DFT results

Within r2SCAN+rVV10, monoclinic As₂TeS₂ (#12) is found to have an average volume per atom of 25 Å³/atom.
ε-Cu3Sn (Pmmn) was studied in r2SCAN, where its average volume per atom equals 14 Å³/atom. In the lab, Cu3Sn (Pmmn) shows a volume of 14.05 Å³/atom (diffraction).
Within r2SCAN, hexagonal Ni₄TmB (#191) is found to have an average volume per atom of 12 Å³/atom. When it is measured, the volume is 12.28 Å³/atom (diffraction).
Within r2SCAN+U, rhombohedral Fe₄NiZnO₈ (#160) is found to have an average volume per atom of 11 Å³/atom.
YTaRh2Sb2 (Pmn21) was studied in r2SCAN, where its average volume per atom equals 21 Å³/atom.
tetragonal HfTe₄ (#124) was studied in LAK, where its average volume per atom equals 34 Å³/atom.
Within rVV10, cubic GeTe (Fm-3m) is found to have an average volume per atom of 28 Å³/atom. In the lab, GeTe (Fm-3m) shows a volume of 27.16 Å³/atom (diffraction).
trigonal AlIn₂P₃ (#156) was studied in r2SCANh, where its average volume per atom equals 24 Å³/atom.
Within r2SCAN+rVV10, monoclinic RuK₂Br₄Cl₂ (#12) is found to have an average volume per atom of 28 Å³/atom.
Within PBEsol, tetragonal SnInMgAs (#99) is found to have an average volume per atom of 23 Å³/atom.
Within optB88-vdW, hexagonal SnZrHfC (#187) is found to have an average volume per atom of 18 Å³/atom.
Within r2SCAN+rVV10, monoclinic RhPtSe₄ (#12) is found to have an average volume per atom of 20 Å³/atom.